r²SCAN+rVV10 run on alpha-H2O4U finished: density = 6.87 g/cm³, energy above competing phases = -8 meV/atom, cohesive energy = 5.47 eV/atom [observed: density 6.73 g/cm³ (α)]
PBEsol run on RhCuAl (F-43m) finished: formation energy = -0.08 eV/atom
CHGNet 0.3.0 (machine-learned potential) run on InTe (No. 225), -1% (111) biaxial strain finished: energy relative to the unstrained cell = 0.017 meV/atom, mean in-plane stress, positive in tension = -0.013 GPa
HSE06 run on β-CuGaO2 finished: computed least direct gap = 1.74 eV [observed: optical gap 1.47 eV (at an unstated temperature, by diffuse reflectance, on a powder)]
r2SCAN run on SrC4O4 (C2/c) finished: formation energy = -1.24 eV/atom
r2SCAN run on Hf4Zr2CN5 (Cm) finished: formation energy = -1.89 eV/atom
r2SCAN run on In4SSe3 (No. 164), ordered, space group P-3m1, 0% unlike pairs finished: computed band gap = 0.95 eV
PBE run on HfRe2Ti (No. 225) finished: magnetic moment = 0.00 μB/atom
r2SCAN run on TiWGe2 (P4mm) finished: lowest optical phonon at the zone centre (negative if imaginary) = 119.1 cm⁻¹, resistivity from phonons at 300 K (in the basal plane) = 13.71 μΩ cm, resistivity from phonons at 300 K (along c) = 50.62 μΩ cm, electron-phonon coupling constant λ = 0.416, electrons' mean free path at 300 K = 6.830 nm
r²SCAN+rVV10 run on BaF6Ti (No. 166) finished: formation energy = -4.01 eV/atom
r2SCAN run on CdHgRh (No. 47) finished: density = 11.00 g/cm³, energy above competing phases = -7 meV/atom, cohesive energy = 2.46 eV/atom, states at Fermi level = 0.30 per eV per atom
r2SCAN run on I-Cu2WS4 (I-42m) finished: volume = 22.3 Å³/atom